Computed values

According to WC, KLuFeCl6 in P312 has a largest atomic spin magnetic moment of 3.587 Bohr magnetons.
At the HSE12s level, iron monoselenide (FeSe) in P6$_3$/mmc (remark: not the ground state) shows a largest atomic spin magnetic moment of 3.411 Bohr magnetons.
According to BEEF-vdW, PbBi3Fe3TiO12 in R3 has a largest atomic spin magnetic moment of 3.991 Bohr magnetons.
At the r²SCAN level, Sb incorporated on the S sublattice (next to 3 In and 1 Mg) in MgMnIn$_4$S$_8$ in R3m (sublattice concentration 1/16) (remark: not the ground state) shows a largest atomic spin magnetic moment of 4.497 Bohr magnetons.
At the HSE06 level, MoTlF6 in Fm-3m shows a largest atomic spin magnetic moment of 0.882 Bohr magnetons.
According to r²SCAN, BaSr$_2$FeO$_5$ in Immm (magnetic moments reversed on every other (110) plane) has a largest atomic spin magnetic moment of 3.379 Bohr magnetons.
At the HSE06 level, Zr$_3$MoSe$_6$ in R$\bar{3}$ shows a largest atomic spin magnetic moment of 1.755 Bohr magnetons.
At the r²SCAN level, Sr$_2$CuF$_6$ in Cmce shows a largest atomic spin magnetic moment of 0.749 Bohr magnetons.
At the PBEsol+SOC level, manganese aluminum (MnAl) in P4/mmm (pressure: 15 GPa) shows a largest atomic spin magnetic moment of 1.742 Bohr magnetons and a largest orbital moment magnitude on any atom of 0.036 Bohr magnetons. When MnAl (τ, P4/mmm) at ambient pressure is measured, the ordered moment is 1.94 μB (for Mn).
According to r²SCAN, Mn3HgS4 in Pmm2 (on the lattice of Cd3HgS4) has a largest atomic spin magnetic moment of 4.504 Bohr magnetons.
According to TPSSh, copper(II) tantalate (CuTa$_2$O$_6$) in P$\bar{4}$2$_1$m has a largest atomic spin magnetic moment of 0.739 Bohr magnetons.
At the HSE06 level, Cr$_2$BiTe$_6$ in P$\bar{3}$1m (magnetic moments reversed on every other (0001) plane) shows a largest atomic spin magnetic moment of 3.347 Bohr magnetons.
According to HSE03, a neutral vacant Al site in KNaAl$_2$Si$_2$ in P4mm (supercell of 48 atoms) has a largest atomic spin magnetic moment of 0.049 Bohr magnetons.
At the TM level, Cu$_2$CrInO$_4$ in C2/m (remark: not the ground state) shows a largest atomic spin magnetic moment of 2.806 Bohr magnetons.
According to HSE06, Mn2CoInN in P4/mmm (+2% biaxial strain in the (001) plane) has a largest atomic spin magnetic moment of 3.438 Bohr magnetons.
According to HSE12s, Mn$_2$CoS$_3$O$_3$ in Cm has a largest atomic spin magnetic moment of 3.233 Bohr magnetons.
At the optB86b-vdW level, Ni3TeO6-type ScSbMn$_2$O$_6$ (remark: not the ground state) shows a largest atomic spin magnetic moment of 4.436 Bohr magnetons. When it is measured, the ordered moment is 4.62 μB (for Mn, 4 K, neutron powder diffraction).
According to HSE06, FeC$_2$N$_2$S$_2$ in P$\bar{1}$ has a largest atomic spin magnetic moment of 1.816 Bohr magnetons. As measured, FeC2N2S2 (C2/m) has an ordered moment of 4.95 μB (for Fe, 10 K, neutron powder diffraction).
At the r2SCAN+D3(BJ)-ATM level, KRuO$_3$ in P2$_1$/c shows a largest atomic spin magnetic moment of 0.484 Bohr magnetons.
At the r2SCAN+D3(BJ)-ATM level, a neutral Al interstitial in CsH4AlO2F4 in C2/c (24-atom cell) (remark: doubtful: differences from other cells or methods may come from unequal k-meshes, smearings or other settings) shows a largest atomic spin magnetic moment of 0.071 Bohr magnetons.
At the WC level, LiMn$_2$IO$_6$ in R3 shows a largest atomic spin magnetic moment of 4.225 Bohr magnetons.
At the PBEsol+U level, LaMoO$_4$ in I4$_1$/amd shows a largest atomic spin magnetic moment of 0.669 Bohr magnetons.
At the HSEsol level, a neutral vacant Cs site in CsFe$_2$S$_3$ in C2/m (supercell of 24 atoms) (remark: doubtful) shows a largest atomic spin magnetic moment of 3.080 Bohr magnetons.
According to r2SCAN+rVV10, the (110) surface of Ni2PtF8 in C2/m (10.8 Å film) (remark: not the ground state) has a largest atomic spin magnetic moment of 1.752 Bohr magnetons.